Simulation summary

| crystal | symmetry | case | lab value | method | remark | result |
|---|---|---|---|---|---|---|
| wurtzite-derived BeSiN2 | - | H_i center | - | DD-RSH-CAM | - | (-1/+1) CTL above the VBM 4.59 eV; (-1/+1) CTL below the CBM 2.92 eV |
| PbMg2F6 | P-31m | V_F (q = 0) center, 27-atom cell | - | hybrid DFT (HSE06) | - | theoretical largest Eg near the Fermi energy 4.309 eV; theoretical energy gap between occupied and unoccupied states 1.542 eV; total spin moment per cell 1 μB; maximum atom-resolved spin moment 0.271 μB |
| SnGaLaGe | Pmmm | - | - | DFT (r2SCAN) | - | unscreened plasma frequency 6.24 eV; vF,rms 9.29 ×10⁵ m/s; ρλ 12.4 ×10⁻¹⁶ Ω m²; smallest intraband plasma frequency 5.53 eV; largest intraband plasma frequency 6.78 eV; resistivity × MFP along the best axis 11.0 ×10⁻¹⁶ Ω m² |
| TaY3O7 | Cmcm | - | - | DFT (r2SCAN) | has imaginary modes | ε∞ 4.25; optical index n 2.06; optical anisotropy Δn 0.044; reflectivity below the band gap 0.120; optical polarizability 18.0 Å³ per formula unit; highest infrared-active longitudinal optical mode frequency 745 1/cm |
| Fe2Na4K2O5 | P42/mnm | - | - | r²SCAN+U | - | magnetization M 0.00 μB per atom |
| Ba4As | Cm | - | - | r²SCAN+rVV10 | - | Bader partial charge averaged over Ba sites 0.52 e; Bader partial charge averaged over As sites -1.96 e |
| FeAs3O9 | Cc | - | - | r²SCAN+U | - | a-axis electron effective mass 15 m_0 |
| CaB4O7 | Pmn21 | C_O center, site 4b at 0.23 0.86 0.66, in the growth that favours it most | - | r²SCAN with HSE06 band edges | further charges may be stable | E_form (EF at midgap) 2.57 eV |
| TlLi2AsS4 | I-42m | - | - | r²SCAN shifted to the HSE06 gap | - | long-wavelength refractive index 2.36; ε∞ 5.57; optical constant n at 589 nm 2.53; double refraction at long wavelengths 0.054; optical anisotropy Δn (589 nm) 0.067; threshold energy for direct absorption of 1 per micrometer 2.46 eV |
| PrCrO3 | Pnma | - | ordered moment = 2.46 μB (for Cr, 4.2 K) | hybrid DFT (HSE06) | 4f moments left out | highest Cr on-site moment magnitude within atom-centered spheres 2.41 μB |
| VSeS | P63mc | - | - | r²SCAN+rVV10 | - | mass density 4.69 g cm⁻³; signed distance to the hull of all other phases (positive above) 38 meV atom⁻¹; energy of cohesion 4.52 eV per atom |
| PbZn5Pr2 | Cmcm | - | volume = 21.17 Å³/atom (200 K, diffraction) | DFT (r2SCAN) | - | V/N 21.3 Å³/atom |
| Li3PmHo2Te6 | C2/m | - | - | r²SCAN+rVV10 | 4f levels left out | energy above the hull (EAH) 0.0 meV atom⁻¹; mass density 6.11 g cm⁻³; formation energy E_f calculated with spin–orbit coupling (SOC) -1.507 eV per atom |
| ZrHfPb2O6 | Fm-3m | - | - | DFT-PBEsol | without LO-TO splitting | highest optical phonon frequency at Γ 841 1/cm |
| BaPd3Sn | Imma | - | - | DFT (r2SCAN) | - | reflectivity (450 nm) 56 %; reflectivity (550 nm) 51 %; reflectivity (633 nm) 48 %; reflectivity (650 nm) 49 % |
| Sc2Te | Pnma | - | - | DFT (r2SCAN) | - | average Bader volume of Sc 16.6 Å³; average Bader volume of Te 37.1 Å³ |